With r2SCAN meta-GGA, we obtain for SrAgAlF6 (P-31c, No. 163) a shortest Al–F distance of 1.82 Å, a shortest Ag–F distance of 2.42 Å and a shortest Sr–F distance of 2.45 Å. With r²SCAN with spin–orbit coupling, we obtain for hole carriers in SbSiTe3 (R-3, No. 148) (remark: The undoped crystal's own electrons and holes change the coefficient by 10 μV/K or more up to 10¹⁸ per cm³ at 600 K and up to 10¹⁹ at 900 K, and the second set's often at heavier doping and lower temperature too. Those values hang on the gap, and on giving electrons and holes the same relaxation time. r2SCAN usually makes a gap too narrow. HSE06 gives these bands a gap of 0.66 eV) a thermoelectric power at 600 K and a carrier density of 1e+18 cm⁻³ of 512 μV/K, a thermoelectric power at 600 K and a carrier density of 1e+19 cm⁻³ of 375 μV/K, a thermoelectric power at 600 K and a carrier density of 1e+20 cm⁻³ of 192 μV/K and a thermoelectric power at 600 K and a carrier density of 1e+21 cm⁻³ of 62 μV/K. Calculations on CaAlO2 (P21/c) with r2SCAN meta-GGA yield a mass density of 3.25 g/cm³, an energy relative to competing phases of 96 meV atom⁻¹, a cohesive energy of the solid of 5.77 eV per atom and a density of states at the Fermi energy of 0.07 per eV per atom. With r²SCAN+U, we obtain for Ba2Fe2O5 (Imma, No. 74) a cell volume per atom of 14.7 Å3/atom. With r²SCAN+rVV10, we obtain for SrYAgBr6 (P-31c) a number of 4d electrons per silver atom in filled states of 9.9, a VBM-referenced center of mass of the occupied Ag 4d partial DOS of -1.75 eV, a number of 4d electrons per yttrium atom in filled states of 1.6, a number of 4p electrons per bromine atom in filled states of 5.6 and a VBM-referenced center of mass of the occupied Br 4p partial DOS of -2.09 eV. Calculations on the (01-18) surface of HgCdS2 (R3m) (ending in HgCdS2 over HgCdS2, from the bulk band edges) with HSE06 hybrid DFT yield a surface ionization energy of 6.28 eV. With r²SCAN+rVV10 with HSE06 band edges, we obtain for Sr5P8 (C2/m, No. 12) a p-type pinning level above the valence band edge of -0.10 eV and an n-type doping limit below the CBM of -0.09 eV. With r2SCAN meta-GGA, we obtain for Li3ZnAl2 (101) (P2_1/m, No. 11) a surface energy per unit area of 0.66 J m⁻². Calculations on La3Pt7B2 (R-3m, No. 166) with r2SCAN meta-GGA yield a number of 2p electrons per boron atom in filled states of 2.5 and a DOS-weighted average of E − E_F over occupied B 2p states of -5.32 eV. Calculations on AgCuCr4Se8 (F-43m, No. 216) with r2SCAN meta-GGA yield an rms vibrational amplitude of silver along a single axis at T = 0 K of 0.043 Å, an rms vibrational amplitude of copper along a single axis at T = 0 K of 0.048 Å, an rms vibrational amplitude of chromium along a single axis at T = 0 K of 0.045 Å and an rms vibrational amplitude of selenium along a single axis at T = 0 K of 0.041 Å. With HSE06 hybrid DFT, we obtain for demicheleite-(I) (BiSI) (Pnma, No. 62) (remark: it relaxed far from the starting structure) a calculated minimum direct band gap of 2.68 eV. In the lab, BiSI (Pnma) shows a smallest direct gap of 1.63 eV (room-temperature photoluminescence peak). Calculations on BaInAs (P3m1, No. 156) with r²SCAN+rVV10 yield a m_h (∥ ab) of 0.37 mₑ and a hole effective mass along the c axis of 0.31 mₑ.